Q: What does r2SCAN, of the electrons alone, at long wavelengths give for Ca3Al2Ge4O14 (P321)?
A: The refractive index n is 1.795 and the birefringence δ is 0.023.

Task: estimate the PBEsol result for A15 Nb3Sb.
Answer: volume per atom 18.0 A^3/atom
When it is measured, the volume is 18.24 Å³/atom (diffraction).

Q: What does PBEsol give for Cd2(CN2)F2 (P2/m)?
A: The theoretical band gap is 1.91 eV.

Q: What does r2SCAN+rVV10 give for CaInN (P4/nmm)?
A: The transport spin polarisation Pt (negative for minority spin) is 0.0 %, the rms group velocity of electrons at the Fermi energy is 11.71 10⁵ m/s, the minimum plasma frequency over all directions is 1.39 eV, the ρ0λ is 25.3 10⁻¹⁶ Ω m², the best-axis ρλ product is 17.4 10⁻¹⁶ Ω m² and the resistivity–mean free path product along the least favorable axis is 272.3 10⁻¹⁶ Ω m².

Q: What does optB88-vdW give for a two-dimensional crystal of Ge4H (chlorine replacing the outermost hydrogen)?
A: The work function φ is 6.04 eV.

Q: What does GFN1-xTB (tight binding) give for γ-CuI (F-43m)?
A: The incompressibility is 53 GPa.
In experiments on it, the bulk modulus is 35.5 GPa.

Task: estimate the GW (G0W0 from PBE) result for cubic Li2S (ε_biax = +2.4% in the (111) plane, all other strains zero).
Answer: theoretical band gap 4.97 eV

Q: What does PET-OMat-S (machine-learned potential) give for c-BN (under uniaxial strain of -1.2% in the [110] direction)?
A: The κl,avg (300 K) is 799.9 W m⁻¹ K⁻¹ and the average lattice thermal conductivity of the isotopically pure crystal at 300 K is 1654 W m⁻¹ K⁻¹.
Measurements on unstrained BN (cubic, F-43m) find a thermal conductivity of 6 W/(cm K), or 600 W/(m K) (polycrystal).

Task: estimate the r2SCAN result for MgIn2Sn2 (C2/m).
Answer: volume per atom 25.4 A^3/atom

Q: What does VASP (PBEsol) give for GaP–GaAs alloy (30% GaAs) doped with Be to 10^19.6 cm⁻³, grown at 720 °C, anion share 0.75 and a hydrogen partial pressure of 10^−1 bar, with a post-growth anneal at 550 °C?
A: The common logarithm of the number of holes per cubic centimeter is 19.60, the acceptor ionisation energy is 0.0335 eV, the log10 of the compensating charge density in cm⁻³ is 14.91 and the supersaturation of the dopant is -0.154 eV.

Q: What does MS2 give for ordered CdSe0.25S0.75 (P-43m) (remark: doubtful: it includes the strain energy of another functional's geometry)?
A: The E_mix (ref. CdS and CdSe, both F-43m) is 4.670 meV per atom.

Task: estimate the r2SCAN result for α-GeTe (R3m) (-3% uniaxial strain along [1-100]).
Answer: strain energy per atom 5.464 meV per atom and uniaxial stress (tension positive) -2.038 GPa

Q: What does BLYP give for CsCl-type MgRh (Pm-3m)?
A: The volume per atom is 15.9 A^3/atom.
In experiments on MgRh (Pm-3m), the volume is 14.88 Å³/atom (diffraction).

Q: What does r2SCAN+rVV10 give for CsInBr3 (I4/m)?
A: The ΔEf is -1.41 eV/atom.

Task: estimate the PBEsol result for C40 VSi2 (P6422).
Answer: ΔEf -0.59 eV/atom
Measurements on it find a formation enthalpy of -112.4 kJ/mol (powder, high-temperature calorimetry).

Task: estimate the PBEsol result for Al3Ag (P4/mmm).
Answer: density 4.822 g/cc, average nearest-neighbour interatomic distance 2.818 Å, lattice parameter a 2.857 Å, c 7.963 Å and mean distance between the aluminum site and the 12 closest atoms 2.851 Å

Q: What does SCAN give for zinc-blende CdS (F-43m) (at 4 GPa)?
A: The direction-averaged hole mass mh (harmonic mean) is 0.338 mₑ.
Experiment gives CdS (wurtzite, P63mc) at ambient pressure a hole mass of 0.8 m_e.

Q: What does anisotropic Eliashberg theory in PBEsol give for BaGa2Ge2 (I4/mmm)?
A: The anisotropic Eliashberg Tc is 0.9 K.

Q: What does r2SCAN give for Ca2FeIrO6 (P21/c)?
A: The density is 6.31 g/cc, the cohesive energy (E_coh) is 5.38 eV/atom and the N(EF) is 0.243 per eV per atom.

Task: estimate the r2SCAN+rVV10 result for RbCuTe2 (P4/nmm).
Answer: density 5.47 g/cc, energy relative to competing phases 21 meV per atom, cohesive energy (E_coh) 3.06 eV/atom and N(EF) 0.38 per eV per atom

Task: estimate the BLYP result for ordered Mo0.5W0.5C (P-6m2).
Answer: theoretical band gap 0.00 eV
When Mo0.5W0.5C (hexagonal, P-6m2) is measured, the band gap is 0 eV (a metal, no gap).

Q: What does MACE-MPA-0 (machine-learned potential) give for neutral oxygen in an interstitial position in KSb2 (Fd-3m) (24-atom cell, K-rich growth conditions) (remark: doubtful: the cell's symmetry or starting geometry may have kept it from a lower structure)?
A: The formation energy E_f is -2.41 eV.

Task: estimate the r2SCAN result for Na2SiO3 (Cmc21).
Answer: piezoelectric d coefficient for hydrostatic loading 1.4 pC/N, lowest eigenvalue of the piezoelectric strain tensor d_3jk (field along polar axis 3) -3.1 pC/N, maximum shear-mode piezoelectric charge coefficient 7.1 pC/N and maximum thickness-shear mode (TSM) coupling k² 4.3 %

Q: What does r2SCAN give for CsMgScF6 (Imma)?
A: The cesium p-band centre (occupied states only) is -4.86 eV.

Q: What does HSE06 give for K2TlSb (Fm-3m)?
A: The theoretical band gap is 1.14 eV.

Q: What does r2SCAN give for As2I4 (P-1)?
A: The magnetization M is 0.00 μ_B/atom.

Q: What does r2SCAN give for InBNAs (R3m) (remark: doubtful)?
A: The electronic DOS in a window of about ±0.2 eV centered on the Fermi energy is 0.180 states/eV per atom.

Task: estimate the PBEsol result for Cs2AgBiBr6 double perovskite (at 6 GPa).
Answer: volume per atom 30.2 A^3/atom

Q: What does rigid-ion Morse (force field) give for Li2O (Fm-3m) (+2.25% shear, axes [001] and [110])?
A: The wavenumber of the lowest-lying optical phonon at the Brillouin zone centre (negative if imaginary) is 480.8 cm^-1.

Q: What does PBEsol give for ordered SnSb0.25As0.75 (Pm-3m)?
A: The incompressibility is 70 GPa.

Task: estimate the r2SCAN result for VO (P-62m).
Answer: density 5.40 g/cc, energy relative to competing phases 202 meV per atom and cohesive energy (E_coh) 5.80 eV/atom
In experiments on VO (Fm-3m), the density is 5.758 g/cm³. In experiments on VO (cubic, Fm-3m), the cohesive energy is 6.1555 eV per atom (0 K).

Task: estimate the r2SCAN result for Ni5SiB2 (I4/mcm).
Answer: spectral width of the hyperbolic region 0.00 eV, C*ab 11, lightness index L* 80, a* (CIE 1976 L*a*b*) -3, b* value 10 and smallest principal value of ħω_p 3.17 eV